formula	symmetry	system	experimental value	method	remark	result
AuAg2In	No. 164	-	-	AM05	doubtful	average DOS within approximately ±0.2 eV of the Fermi level 0.348 states/eV per atom; Fermi-surface average of v_F 9.090 10⁵ m/s
L12 scandium trialuminide	-	-	-	PBE	-	average DOS within approximately ±0.2 eV of the Fermi level 0.315 states/eV per atom; Fermi-surface average of v_F 7.555 10⁵ m/s
rock-salt tantalum monocarbide	No. 225	at 10 GPa	TaC (Fm-3m) at ambient pressure: plasma energy 7.9 eV (fit to optical phase data)	PBEsol	-	average DOS within approximately ±0.2 eV of the Fermi level 0.302 states/eV per atom; Fermi-surface average of v_F 9.839 10⁵ m/s; Drude ħω_p (rms average over x, y and z) 8.445 eV; bulk resistivity × MFP, directional mean 6.837 10⁻¹⁶ Ω m²
VAl3	I4/mmm	on the lattice of NbAl3	-	WC	-	average DOS within approximately ±0.2 eV of the Fermi level 0.235 states/eV per atom; Fermi-surface average of v_F 2.064 10⁵ m/s
Mg2Ni3B	No. 166	-	-	PBE	-	average DOS within approximately ±0.2 eV of the Fermi level 0.494 states/eV per atom
LaRh2Si2	No. 139	cell parameters taken from LaCu2Si2	-	PBE	-	average DOS within approximately ±0.2 eV of the Fermi level 0.594 states/eV per atom
SnTe2	-	sheet, two layers, parallel, Te over a deeper Te	-	PBE+D3	doubtful	average DOS within approximately ±0.2 eV of the Fermi level 0.474 states/eV per atom
SnGe	F-43m	+1.6% biaxial strain in the (001) plane	-	LDA	-	average DOS within approximately ±0.2 eV of the Fermi level 0.072 states/eV per atom
TaSi2CGe2	P3m1	-	-	r2SCAN	-	average DOS within approximately ±0.2 eV of the Fermi level 0.314 states/eV per atom
Pt2CuAl	No. 156	-	-	PW91	-	average DOS within approximately ±0.2 eV of the Fermi level 0.370 states/eV per atom; Fermi-surface average of v_F 6.224 10⁵ m/s
Ge2P2Te	-	2D sheet, two monolayers in the same orientation, phosphorus above phosphorus	-	PBE+D3(BJ)	-	average DOS within approximately ±0.2 eV of the Fermi level 0.265 states/eV per atom; adhesion energy between the two layers 1.101 J m⁻²
TaWS4	-	sheet	-	r2SCAN	-	average DOS within approximately ±0.2 eV of the Fermi level 0.353 states/eV per atom
B2 MgAg	-	at 5 GPa	MgAg (B2, Pm-3m) at ambient pressure: C11 84 GPa (single crystal, 298 K); MgAg (beta', Pm-3m) at ambient pressure: C12 59.3 GPa (single crystal, 77 K)	PBEsol	-	average DOS within approximately ±0.2 eV of the Fermi level 0.266 states/eV per atom; Fermi-surface average of v_F 12.83 10⁵ m/s; Hill shear modulus 38.01 GPa; Hill-averaged Young's modulus 100.7 GPa; C11 116.5 GPa; C12 84.78 GPa
B1 hafnium monocarbide	-	-	-	r2SCAN	-	average DOS within approximately ±0.2 eV of the Fermi level 0.121 states/eV per atom; Drude ħω_p (rms average over x, y and z) 3.675 eV; bulk resistivity × MFP, directional mean 27.95 10⁻¹⁶ Ω m²
NdRuO3	Pm-3m	-	-	TPSS	-	average DOS within approximately ±0.2 eV of the Fermi level 1.489 states/eV per atom; spin polarization near the Fermi level 88.55 %; maximum local spin moment 3.069 Bohr magnetons
TiAgIrAl	No. 216	-	-	WC	-	average DOS within approximately ±0.2 eV of the Fermi level 0.850 states/eV per atom; Fermi-surface average of v_F 2.767 10⁵ m/s
AuBaAs	P-6m2	-	-	LDA	-	average DOS within approximately ±0.2 eV of the Fermi level 0.264 states/eV per atom; Fermi-surface average of v_F 2.635 10⁵ m/s
RhAl3	No. 221	-	-	WC	-	average DOS within approximately ±0.2 eV of the Fermi level 0.315 states/eV per atom
LiCu2Si	Fm-3m	-	-	WC	-	average DOS within approximately ±0.2 eV of the Fermi level 0.223 states/eV per atom; Fermi-surface average of v_F 10.68 10⁵ m/s
α-molybdenum diboride	No. 191	-	-	PBE	-	average DOS within approximately ±0.2 eV of the Fermi level 0.485 states/eV per atom; Fermi-surface average of v_F 6.580 10⁵ m/s
Ru2GeTa	No. 123	-	-	r2SCAN	-	average DOS within approximately ±0.2 eV of the Fermi level 0.561 states/eV per atom; Fermi-surface average of v_F 3.945 10⁵ m/s; spin polarization near the Fermi level 34.94 %; maximum local spin moment 0.352 Bohr magnetons
rhombohedral elemental antimony	-	at 1 GPa	-	PBEsol	doubtful	average DOS within approximately ±0.2 eV of the Fermi level 0.096 states/eV per atom; Drude ħω_p (rms average over x, y and z) 2.708 eV; ħω_p,ab 3.016 eV; bulk resistivity × MFP, directional mean 63.74 10⁻¹⁶ Ω m²; in-plane ρ_0 × λ (⊥ c) 53.83 10⁻¹⁶ Ω m²
TaAl2	No. 139	-	-	LAK	-	average DOS within approximately ±0.2 eV of the Fermi level 0.680 states/eV per atom; Fermi-surface average of v_F 5.239 10⁵ m/s
PtCoO2 delafossite	-	+3% biaxial strain parallel to (0001)	-	PBEsol	doubtful	average DOS within approximately ±0.2 eV of the Fermi level 0.133 states/eV per atom; c-axis unscreened plasma energy 0.036 eV; bulk resistivity × MFP, directional mean 22.56 10⁻¹⁶ Ω m²; c-axis resistivity–mean free path product 348400 10⁻¹⁶ Ω m²